Calculated properties

We ran r²SCAN on orthorhombic CaBi2Ta2O9 and found that its rms displacement at 298 K (Ta, a) is 0.062 Å, its rms displacement at 298 K (Ta, b) is 0.055 Å, its rms displacement at 298 K (Ta, c) is 0.055 Å, its rms displacement at 298 K (O, a) is 0.086 Å, its rms displacement at 298 K (O, b) is 0.085 Å and its rms displacement at 298 K (O, c) is 0.090 Å.
When LiBi3O4Cl2 in Amm2 is calculated with r²SCAN, the energy above hull is 6 meV/atom, the cohesive energy is 3.78 eV/atom, the density is 7.05 g/cm³ and the formation energy with spin-orbit coupling is -1.406 eV/atom.
When Sc8Ni2Ag in C2/m is calculated with r²SCAN, the log moment slope with log volume is 0.81 and the hydrostatic bulk modulus is 67.8 GPa.
Experiment gives CaAlSiN3 (orthorhombic, Cmc21) a band gap of 4.91 eV. We ran LC-ωPBE on CaAlSiN3 in Cc (on the r2SCAN structure) and found that its calculated band gap is 10.07 eV.
When Pb2Zn2S3Te in R3m is calculated with SOGGA, the energy of formation is -0.40 eV per atom.
We ran r²SCAN on HoZn2 in Imma and found that its plasma energy is 4.3 eV, its root mean square Fermi speed is 0.52 ×10⁶ m/s, its states of both spins at Fermi level is 0.49 per eV per atom, its electron phonon coupling lambda is 0.45, its transport electron phonon coupling is 0.48 and its phonon energy below which half of the transport coupling lies is 11 meV.
When NiSO4 in Cmcm is calculated with optB86b-vdW (remark: in its own antiferromagnetic order), the net moment is 0.00 μB per atom.
We ran r²SCAN on ScPtAl4 in Cmcm and found that its field gradient Vzz (Sc) is 3.27 ×10²¹ V/m², its field gradient's asymmetry (Sc) is 0.55, its quadrupole coupling size (Sc) is 17.4 MHz and its highest NQR line (Sc) is 3.61 MHz.
We ran r²SCAN on Sr4RhTaO8(021) in Cmmm (terminated by half a plane of Rh, with O beneath) and found that its outer atoms move out from slab middle (Rh) is -0.68 Å.
We ran an estimate of Ce³⁺'s light (r²SCAN+U ΔSCF and a learned potential's force constants, scaled to measurement) on Li2SrO2 in Pnma and found that its estimated energy of Ce³⁺'s 5d-4f emission is 2.54 eV.
When Zr2GeSb in R-3m is calculated with r²SCAN, the quadrupole coupling size (Ge) is 1.38 MHz, the highest NQR line (Ge) is 0.229 MHz, the field gradient Vzz (Sb) is -2.31 ×10²¹ V/m², the field gradient's asymmetry (Sb) is 0.00, the quadrupole coupling size (Sb) is 30.3 MHz and the highest NQR line (Sb) is 9.10 MHz.
When holes in CaAl2Sb2O7 in R32 is calculated with HSE06 + spin-orbit coupling, the highest power factor over relaxation time (300 K) is 5.7 ×10¹⁰ W/(m K² s), the highest power factor over relaxation time (600 K) is 13 ×10¹⁰ W/(m K² s) and the highest power factor over relaxation time (900 K) is 19 ×10¹⁰ W/(m K² s).
When C4H11GaN2S2 in P21/c is calculated with r²SCAN+rVV10, the energy of formation is -0.27 eV per atom.
We ran r²SCAN on Cs3KHg2H8 in P-3m1 and found that its energy above hull is 20 meV/atom, its cohesive energy is 1.79 eV/atom, its density is 4.42 g/cm³ and its formation energy with spin-orbit coupling is -0.205 eV/atom.
When KYbSe2 in R-3m is calculated with r²SCAN+rVV10, the states at the Fermi level per eV per atom of its element (Yb 5d) is 0.030, the states at the Fermi level per eV per atom of its element (Yb 4f) is 2.06 and the states at the Fermi level per eV per atom of its element (Se 4p) is 0.46.
When melt-quenched amorphous Al–Zr–Hf–O (23.9 at.% Al, 11.2 at.% Zr, 2.2 at.% Hf and 62.7 at.% O) is calculated with r²SCAN+rVV10 (remark: a learned potential made the glass), the density is 4.421 g/cm³, the Young's modulus is 140.740 GPa, the mean coordination of the cations is 5.281, the mean bond length is 1.950 Å and the formation energy is -3.379 eV/atom.
We ran r²SCAN+SOC on Cd substituting for Ga in CaAg2Ga2 in I4/mmm (1 in 18) and found that its density of states within about 0.4 eV of the Fermi level is 0.465 states/eV per atom.
We ran r²SCAN on ScTi2Ga4(112) in I4/mmm and found that its surface energy is 1.47 J/m².
When La6IrPt3 in P21/c is calculated with r²SCAN, the electrons per atom (filled shells, La 5d) is 2.0, the band centre from the Fermi level (filled shells, La 5d) is -2.37 eV, the electrons per atom (filled shells, La 4f) is 0.2, the band centre from the Fermi level (filled shells, La 4f) is -2.52 eV, the electrons per atom (filled shells, Ir 5d) is 8.0 and the band centre from the Fermi level (filled shells, Ir 5d) is -2.96 eV.
When Li3SmAs2 in P-3m1 is calculated with r²SCAN, the volume is 18.0 Å³ per atom.
We ran MACE-MPA-0 (machine-learned potential) on Ga2Al3BSb2As4 in Cm and found that its longitudinal speed of sound in a polycrystal is 4.780 km/s, its transverse speed of sound in a polycrystal is 2.516 km/s and its elastic Debye temperature is 291.5 K.
We ran r²SCAN on CoGa4 in R-3m and found that its states at the Fermi level is 0.34 per eV per atom.
When TeSe4 in Cc is calculated with r²SCAN and r²SCAN+rVV10 (remark: signs depend on the cell's orientation), the ions' part of the Pockels coefficient (r33) is 12.8 pm/V, the ions' part of the Pockels coefficient (r53) is -8.38 pm/V, the ions' part of the Pockels coefficient (r11) is -8.42 pm/V, the ions' part of the Pockels coefficient (r31) is -6.58 pm/V, the ions' part of the Pockels coefficient (r62) is -4.75 pm/V and the ions' part of the Pockels coefficient (r13) is -4.18 pm/V.
When LaNiRhSbP in P4/nmm is calculated with r²SCAN, the calculated band gap is 0.00 eV.
We ran LDA on Ag5SbS4 in Cmc21 (remark: it relaxed far from the starting structure) and found that its energy of formation is -0.10 eV per atom.
We ran WC on Zn_i⁰ in BaZnGa in P-6m2 (24-atom simulation cell) and found that its density of states within about 0.4 eV of the Fermi level is 0.703 states/eV per atom.
We ran r²SCAN on CrH2 in I4/mmm and found that its largest spin moment within a sphere is 2.45 μB.
We ran r²SCAN+U and HSE06 on Sr2CrWO6 in P21/c and found that its static permittivity is 21.3.
When Rb2MoCl2F4 in C2/m is calculated with r²SCAN+U, the mean electron mass is 21.00 electron masses.
We ran r²SCAN on K5H4F in Immm and found that its lowest optical phonon at the zone centre (negative if imaginary) is 75.87 cm⁻¹, its mean electronic relative permittivity is 2.441 and its long-wavelength refractive index (mean over directions) is 1.562.
When LiLaSb2 in P4/nmm is calculated with r²SCAN+rVV10, the reflectance (450 nm) is 44 %, the reflectance (550 nm) is 37 %, the reflectance (633 nm) is 37 % and the reflectance (650 nm) is 36 %.
We ran r²SCAN on MnCoNi2 in P4/mmm and found that its states at the Fermi level is 0.50 per eV per atom.